PET-OMAD-S (machine-learned potential) run on MoO8V2 (Cmm2), +1% biaxial strain in the (010) plane finished: atomic volume = 13.1 Å³ per atom; vs observed: unstrained MoO8V2 (Cmm2): volume = 13.18 Å³/atom (diffraction)
HSE06 run on GeSiTa2Ti2 (P4mm) finished: atomic volume = 15.8 Å³ per atom
r²SCAN+rVV10 run on AgGaTe3Zn (Cm) finished: atomic volume = 29.6 Å³ per atom
MS-PBEl run on Ag2Al2S3Te (C2), +0.8% uniaxial strain along [001] finished: atomic volume = 23.7 Å³ per atom
r²SCAN+rVV10 run on LaOSr (C2/m) finished: atomic volume = 37.3 Å³ per atom
r²SCAN+U run on CuFeLa2O6 (P2_1/c) finished: atomic volume = 11.8 Å³ per atom
MACE-MPA-0 (machine-learned potential) run on Ge2HfZrO6 (Pm) finished: atomic volume = 14.8 Å³ per atom
PET-MAD-S 1.6 (machine-learned potential) run on Pd5Sn (C2/m) finished: atomic volume = 15.7 Å³ per atom
r²SCAN+rVV10 run on Br5Y2 (P2_1/m) finished: atomic volume = 29.1 Å³ per atom
r²SCAN run on GeK2O15Si6 (Cc) finished: atomic volume = 13.3 Å³ per atom; vs observed: volume = 13.29 Å³/atom (diffraction)
r²SCAN run on BaAsTeO6 (P312) finished: atomic volume = 15.3 Å³ per atom
r²SCAN run on BaScSe2F (P4/mmm) finished: atomic volume = 23.9 Å³ per atom
r²SCAN run on BeAl2SnN4 (Pmc21) finished: atomic volume = 10.7 Å³ per atom
r²SCAN run on FePd2Au (R3m) finished: atomic volume = 15.1 Å³ per atom
r²SCAN run on Bi4Ru6O19 (P1) finished: atomic volume = 12.5 Å³ per atom
GFN1-xTB (tight binding) run on Ga3AlP2As2 (R3m) finished: atomic volume = 22.7 Å³ per atom